crystal; space group; case; functional; volume [Å3/atom]; measured
TaCoCu4; #216; -; DFT-HSE06; 12.3; -
strontium molybdate; #14; -; r²SCAN+U; 15.6; SrMoO4 (I41/a): volume = 14.59 Å³/atom (diffraction)
Cs2Cu2SiTe4; Ibam; -; DFT-HSE06; 33.4; -
Zr3Pd3Al2Ga; #38; Amm2 chemical order, 50% hetero-pairs; DFT-PBEsol; 17.3; -
InSnBi; #160; -; r²SCAN+rVV10; 30.8; -
In3BN4; #215; -; DFT (LDA); 12.2; -
ordered SbSeBr0.25Cl0.75; #8; -; r²SCAN+D3(BJ); 28.6; -
Ba6Sr2Ca3; #12; -; DFT-r2SCAN; 59.1; -
Ga2VMoO6; #15; -; r²SCAN+U; 12.3; -
Co2NiPd; #129; -; EAM (force field); 12.1; -
Rh3Pt4; #71; under uniaxial strain of -1.2% in the [001] direction; PET-MAD-S 1.6 (machine-learned potential); 14.6; -
CaY2O4; Cmcm; -; r²SCAN+D3(BJ); 13.9; -
LiNbO3-type magnesium titanate; -; -; N12; 10.0; MgTiO3 (R-3): volume = 10.25 Å³/atom (diffraction)
La2Ni3Zn5; #115; -; DFT-r2SCAN; 17.6; -
Hf3Pd; #63; -; DFT-r2SCAN; 20.5; -
YNiB2; Amm2; +0.75% uniaxial strain along [100]; DFT-r2SCAN; 13.7; -
CdIn2GeN4; #121; -; DFT-r2SCAN; 14.3; -
AgHg2InS4; #121; -; DFT-r2SCAN; 25.3; -
Mg4La5Y3; #139; -; r²SCAN+SOC; 31.8; -
indium monofluoride; #225; -; PET-MAD-S 1.6 (machine-learned potential); 20.7; -
Eu3BiO7; #2; -; DFT-r2SCAN; 14.5; -
HfNb2O7; #15; -; DFT-HSE06; 12.3; -
RbCrTe2O8; #147; -; DFT-HSE06; 17.7; -
C16H13BF2O3; #2; -; r²SCAN+rVV10; 9.2; -